Computed values

crystal; symmetry; system; theory; remark; theoretical direct band gap [eV]; expt.
MgO2Zn; R3m; +2.4% (0001) biaxial strain, out-of-plane dimension fixed; DFT (PBEsol); -; 1.497; MgO2Zn (alloy, P63mc): band gap = 4.5 eV (film)
ZB AsGa; -; -3% isotropic strain within the (111) plane; DFT (PBE); -; 0.302; unstrained AsGa (sphalerite, F-43m): band gap = 1.42 eV (298 K)
CdSSeZn; P3m1; -; HSE06+D3(BJ); -; 1.716; Cd0.5Zn0.5S0.5Se0.5 (wurtzite, P63mc): band gap = 2.43 eV (film, 300 K, optical transmission)
AuI4In; C2/m; pressurized to 1 GPa; HSE06@PBE; doubtful: the step to a band edge, which was taken from another method's bands, may not hold here; 0.990; -
As2Ga3Sb(010) surface; Imm2; d_slab = 6.3 Å; HSE06+D3(BJ); -; 1.372; -
HfSiC2; P3m1; -; HSEsol; -; 1.327; -
parascandolaite (F3KMg); -; +2.4% isotropic strain within the (001) plane; WC; -; 7.216; -
As3Ga2In3Sb2(11-20) surface; R3m; d_slab = 8.6 Å; hybrid DFT (HSE06); -; 1.420; -
diamond cubic Si; Fd-3m; at 6 GPa; GW (G₀W₀@PBE); -; 3.207; Si (diamond, Fd-3m) at ambient pressure: smallest direct gap = 3.4 eV (approximate)
AlInN2; R3m; -1.6% isotropic strain within the (0001) plane; HSE06@PBE; -; 1.888; Al0.5In0.5N (alloy, wurtzite, P63mc): optical gap = 2.56 eV (film, sputtered on sapphire, degenerate n-type 10^20-10^21 cm-3, Burstein-Moss shifted)
SeTe2Y2; -; isolated sheet, 2L, parallel orientation, Te eclipsing Te; revPBE+D3(BJ)-ATM; -; 1.314; -
half-Heusler ScAuSn; F-43m; at 1 GPa; HSEsol; -; 1.830; -
Al3As4Ga; P-43m; -0.75% isotropic strain within the (111) plane; GW (G₀W₀@PBEsol); -; 1.792; unstrained Ga0.25Al0.75As (alloy, F-43m): smallest direct gap = 2.42 eV (300 K, Schottky barrier photoresponse)
BIn2P3; I-4m2; -; DFT (PBE); -; 0.283; -
AlSc3O6; R3; -1.5% uniaxial strain along [0001]; BLYP; -; 4.428; -
Pb4Se7Sn3; R-3m; -1% isotropic strain within the (0001) plane; vdW-DF; -; 0.438; -
zincite (OZn); -; +2% (0001) biaxial strain, out-of-plane dimension fixed; hybrid DFT (HSE06); -; 2.449; unstrained OZn (P63mc): band gap = 3.2 eV (300 K)
MgSe2Zn; P3m1; +1% isotropic strain within the (0001) plane; DFT (LDA); -; 1.391; -
Al2N4ScY; R3m; -; DFT (PBE); -; 1.243; -
AsB3O6; C2; +3% uniaxial strain parallel to [001]; DFT (LDA); -; 4.819; -
zinc-blende AsB; -; +3% isotropic strain within the (001) plane; GFN1-xTB (tight binding); -; 2.886; unstrained AsB (zinc blende, F-43m): smallest direct gap = 4.12 eV (300 K, spectroscopic ellipsometry)
BaO3Ti; Amm2; -1.5% uniaxial strain parallel to [001]; DFT (r2SCAN); -; 2.894; unstrained BaO3Ti (tetragonal, P4mm): smallest direct gap = 3.05 eV (single crystal, 298 K, from k^2 extrapolation, optical absorption edge)
SrGaSnH; P3m1; +3% uniaxial strain along [0001]; DFT (PBEsol); -; 0.601; -
InSc2BN4; P3m1; -; B3LYP; -; 2.424; -